Computed values

hcp Cd (space group P63/mmc); RPBE; average volume per atom: 24 Å3/atom [measured: volume 21.59 Å³/atom (diffraction)]